Calculated properties

rhombohedral Mn2Ni2Ga intermetallic [No. 166] was studied in r2SCAN, where its density equals 7.94 g/cm³, its energy above competing phases equals 51 meV/atom, its cohesive energy equals 4.01 eV/atom and its states at Fermi level equals 0.33 per eV per atom.
In the lab, AlCu (C2/m) shows a formation enthalpy of -9.8 kcal/mol, or -0.212 eV/atom (298 K). Within PBEsol, triclinic AlCu intermetallic [No. 2] is found to have an energy of formation of -0.23 eV/atom.
Within r²SCAN+D3(BJ), a sheet of GeSSe [P3m1] (1 layer) (remark: doubtful) is found to have a surface ionization energy of 5.93 eV.
rhombohedral GaBP2 [No. 160] was studied in LDA (VWN) (remark: doubtful: the gap is so narrow that the bands may be inverted), where its mean electron mass equals 0.31 m_e.
In the lab, NaNO2 (Imm2) shows a formation enthalpy of -359.4 kJ/mol (298 K). orthorhombic sodium nitrite [No. 44] was studied in r2SCAN, where its energy of formation equals -0.93 eV/atom.
In the lab, Ca(OH)2 (P-3m1) shows a cohesive energy of 4.3487 eV per atom (298 K, enthalpy of atomisation at 298.15 K). In the lab, Ca(OH)2 (hexagonal, P-3m1) shows a density of 2.2 g/cm³. orthorhombic CaO·H2O [No. 62] was studied in PBE, where its density equals 2.62 g/cm³ and its cohesive energy equals 4.28 eV/atom.
Within GFN1-xTB (tight binding), rock-salt TiN [Fm-3m] (-1.2% uniaxial strain along [110]) is found to have a lowest optical phonon at the zone centre (negative if imaginary) of 276.6 cm⁻¹.
hexagonal Zn2Ba2As2O [No. 187] was studied in r²SCAN with independent particles and r²SCAN's gap, where its electronic permittivity by independent particles equals 9.81 and its spread of the onset of absorption between polarisations equals 0.93 eV.
monoclinic POCl5 [No. 7] was studied in r²SCAN+D4, where its density equals 1.97 g/cm³ and its energy above competing phases equals 15 meV/atom.
Within the Bethe-Salpeter equation (on r²SCAN's bands), chromatite (calcium chromate) is found to have a total oscillator strength of the first bright exciton of 0.27 per nm³, a height of the lowest singlet exciton above the lowest triplet of 432.2 meV, a best-polarised oscillator strength of the first bright exciton of 0.8 per nm³, a binding energy of the lowest singlet exciton by the Bethe-Salpeter equation of 2.035 eV, a height of the first bright exciton above the lowest singlet of 528 meV and a separation of the lowest singlet from the first that isn't dark of 528 meV.
cubic tantalum osmium germanide TaOsGe [No. 216] was studied in r2SCAN, where its density equals 13.63 g/cm³, its cohesive energy equals 6.81 eV/atom and its states at Fermi level equals 1.25 per eV per atom.
fluorite-type PtSn2 [Fm-3m] (+3% uniaxial strain along [111], other dimensions held) was studied in PBEsol, where its resistivity times mean free path, ρλ (in the basal plane) equals 13.97 10⁻¹⁶ Ω m², its resistivity times mean free path, ρλ (along c) equals 13.09 10⁻¹⁶ Ω m², its energy relative to the unstrained cell equals 8.938 meV/atom and its uniaxial stress, positive in tension equals 4.118 GPa.
rhombohedral AlBN2 [No. 160] was studied in HSE06@PBE, where its calculated smallest direct gap equals 5.365 eV.
rock salt strontium selenide [No. 225] (+4.5% shear deformation between [001] and [110]) was studied in PBEsol, where its mean distance to the nearest neighbour equals 3.098 Å, its shortest distance from Sr to its first shell of neighbours equals 3.098 Å and its longest distance from Sr to its first shell of neighbours equals 3.098 Å.
tetragonal Be4Sc3Si2B2 [No. 139] was studied in PBEsol, where its net moment equals 0.00 μB/atom.
A sheet of SnPt2S6 [P-31m] (2 layers) was studied in optB88-vdW, where its cleavage energy equals 0.35 J/m2.
Within r²SCANh, tetragonal yttrium oxyselenide [No. 139] is found to have a calculated least direct gap of 3.68 eV and a density of 5.46 g/cm³.
monoclinic KNaN2O4 [No. 12] was studied in r2SCAN, where its net moment equals 0.00 μB/atom.
Within r2SCAN, La3Sn2Si [Cmcm] (remark: the magnetic order is undecided) is found to have a net moment of 0.11 μB/atom.
Within r2SCAN, tetragonal Ge2SiC [No. 115] (uniaxial [001] strain of -3%) is found to have a density of states within about 0.2 eV of the Fermi level of 0.038 states/eV per atom, an energy relative to the unstrained cell of 8.576 meV/atom and a uniaxial stress, positive in tension of -5.387 GPa.
Within r2SCAN, tetragonal Mn2FeNi4Al intermetallic [No. 123] is found to have a largest atomic moment of 3.72 μB, a magnetisation of 1.63 T, a size of the spin polarisation at Fermi level of 57 % and a lead of parallel spins over the best other order of 20 meV per magnetic atom.
RePt3 [P63/mmc] was studied in r2SCAN, where its volume equals 15.1 Å³/atom.
K4HF3 [Pm-3m] was studied in PET-OMAD-S (machine-learned potential), where its bulk modulus equals 26 GPa.
orthorhombic V3OF5 [No. 31] was studied in r²SCAN+U, where its largest atomic moment equals 1.99 μB, its magnetisation equals 0.87 T and its lead of parallel spins over the best other order equals 2 meV per magnetic atom.
Within r²SCAN+rVV10, cubic LiMgRh intermetallic [No. 216] is found to have an energy of formation of 0.18 eV/atom.
Measurements on CuGaO2 (R-3m) find a density of 6.034 g/cm³ (X-ray). delafossite copper gallium oxide was studied in r²SCAN+rVV10, where its density equals 6.36 g/cm³, its energy above competing phases equals -13 meV/atom and its cohesive energy equals 4.77 eV/atom.
When AlAs (zinc blende, F-43m) at ambient pressure is measured, the highest zone-centre phonon is 363 cm⁻¹ (Raman). Within PBEsol, cubic aluminum arsenide (under 1 GPa) (remark: without LO-TO splitting) is found to have a top optical phonon of 359 cm-1.
Measurements on AlSb (F-43m) find an electron mass of 0.4 m_e (zincblende). Within PBE+D3(BJ), cubic aluminum antimonide [No. 216] is found to have a mean electron mass of 0.34 m_e.
Within r2SCAN, elpasolite AlKCs2F6 [No. 225] is found to have a static permittivity of 6.3.
RbCuMnF6 [I-4m2] was studied in r²SCAN+U, where its largest atomic moment equals 3.23 μB and its magnetisation equals 0.27 T.
PdAsP [Cc] was studied in r2SCAN, where its energy of formation equals -0.39 eV/atom.
hexagonal Ba2SrO6 [No. 189] was studied in r2SCAN, where its calculated band gap equals 3.29 eV.